MEAM (force field) predicts that hcp titanium (under an applied pressure of 15 GPa) has a lowest optical phonon frequency at Γ (imaginary shown as negative) of 183.9 1/cm. DFT (PBEsol) predicts that NbSiC<sub>2</sub> (P3m1, no. 156) has a lowest optical phonon frequency at Γ (imaginary shown as negative) of 140.6 1/cm. DFT (PBEsol) gives NiCuSn (P3m1) a lowest optical phonon frequency at Γ (imaginary shown as negative) of 103.7 1/cm. In the lab, RuAs2 (Pnnm) shows a thermal conductivity of 16 W/(m K) (polycrystal, 295 K, laser flash). PET-MAD-S 1.6 (machine-learned potential) gives löllingite-type ruthenium diarsenide a lowest optical phonon frequency at Γ (imaginary shown as negative) of 130.3 1/cm, a Tr(κ<sub>L</sub>)/3 at room temperature of 32.87 W m-1 K-1 and a directionally averaged lattice thermal conductivity at room temperature without isotope scattering of 35.96 W m-1 K-1. DFT (r2SCAN) predicts that IrCuAl3 (P3m1) has a lowest optical phonon frequency at Γ (imaginary shown as negative) of 144.5 1/cm. PET-OMAD-S (machine-learned potential) predicts that Ti<sub>2</sub>ZrHfS<sub>8</sub> (C2/m, no. 12) has a lowest optical phonon frequency at Γ (imaginary shown as negative) of 68.50 1/cm. DFT-LDA predicts that ScAlAs2 (P3m1) has a lowest optical phonon frequency at Γ (imaginary shown as negative) of 48.38 1/cm. DFT (PBEsol) gives RuNiSi2 (P4/mmm) a lowest optical phonon frequency at Γ (imaginary shown as negative) of 127.6 1/cm. Stillinger-Weber (force field) predicts that HgCdSTe (R3m, no. 160) has a lowest optical phonon frequency at Γ (imaginary shown as negative) of 55.77 1/cm. GFN1-xTB (tight binding) predicts that B<sub>2</sub>NP (P-4m2, no. 115) has a lowest optical phonon frequency at Γ (imaginary shown as negative) of 387.7 1/cm. DFT (r2SCAN) gives Al<sub>2</sub>AuCo (Fm-3m, no. 225) a lowest optical phonon frequency at Γ (imaginary shown as negative) of 110.9 1/cm. PET-OMAD-S (machine-learned potential) gives VZr<sub>2</sub>CN<sub>2</sub> (I4mm, no. 107) a lowest optical phonon frequency at Γ (imaginary shown as negative) of 97.98 1/cm. DFT (PBEsol) gives Be<sub>2</sub>MgN<sub>2</sub> (P-3m1, no. 164) (under an applied pressure of 1.5 GPa) a lowest optical phonon frequency at Γ (imaginary shown as negative) of 330.8 1/cm, a Tr(κ<sub>L</sub>)/3 at room temperature of 42.93 W m-1 K-1, an in-plane (⊥ c) lattice thermal conductivity at room temperature of 49.78 W m-1 K-1, a lattice thermal conductivity κ<sub>L</sub> along c at room temperature of 29.24 W m-1 K-1 and a directionally averaged lattice thermal conductivity at room temperature without isotope scattering of 45.15 W m-1 K-1. PET-OMat-S (machine-learned potential) gives MoTaN<sub>2</sub> (R-3m, no. 166) (remark: doubtful: it relaxed to a cell whose proportions differ from the given one's by over 8%) a lowest optical phonon frequency at Γ (imaginary shown as negative) of -212.2 1/cm. PET-MAD-S 1.6 (machine-learned potential) predicts that TaVSi (P3m1) has a lowest optical phonon frequency at Γ (imaginary shown as negative) of 145.6 1/cm. MACE-MPA-0 (machine-learned potential) predicts that ordered Si<sub>0.5</sub>Ge<sub>0.5</sub> (I-4m2, no. 119) (uniaxial [110] strain of +3%) has a lowest optical phonon frequency at Γ (imaginary shown as negative) of 93.00 1/cm. DFT (PBEsol) predicts that Cu<sub>2</sub>BaSe<sub>2</sub> (I4/mmm, no. 139) has a lowest optical phonon frequency at Γ (imaginary shown as negative) of 52.80 1/cm. DFT (PBE) predicts that Mo<sub>2</sub>TaTi (P4/mmm, no. 123) (same cell size and shape as TiTaRu<sub>2</sub>) has a lowest optical phonon frequency at Γ (imaginary shown as negative) of 134.7 1/cm. DFT (PBEsol) gives potassium hexafluoronickelate (K<sub>2</sub>NiF<sub>6</sub>) (Fm-3m, no. 225) a lowest optical phonon frequency at Γ (imaginary shown as negative) of 66.72 1/cm. DFT (PBEsol) predicts that LiFeN (P63mc) (+0.75% uniaxial strain along [0001]) has a lowest optical phonon frequency at Γ (imaginary shown as negative) of 59.70 1/cm. PET-OMAD-S+D3(BJ) (machine-learned potential) predicts that ReMo<sub>2</sub>TaS<sub>8</sub> (Pmm2, no. 25) has a lowest optical phonon frequency at Γ (imaginary shown as negative) of 34.96 1/cm. PET-OMat-S (machine-learned potential) gives HfVCSi (P4/mmm) (on the lattice of HfZrCSi) a lowest optical phonon frequency at Γ (imaginary shown as negative) of -284.3 1/cm. PET-OMat-S (machine-learned potential) gives MoNbN (P3m1, no. 156) a lowest optical phonon frequency at Γ (imaginary shown as negative) of 134.3 1/cm. DFT (r2SCAN) gives VWN<sub>2</sub> (P-6m2, no. 187) a lowest optical phonon frequency at Γ (imaginary shown as negative) of 212.2 1/cm, a phonon contribution to the basal-plane electrical resistivity at room temperature of 17.93 μΩ·cm, a ρ<sub>c</sub> (phonon-limited, 300 K) of 14.27 μΩ·cm, a λ<sub>ep</sub> of 0.530 and a conduction-electron mean free path at room temperature of 5.423 nm.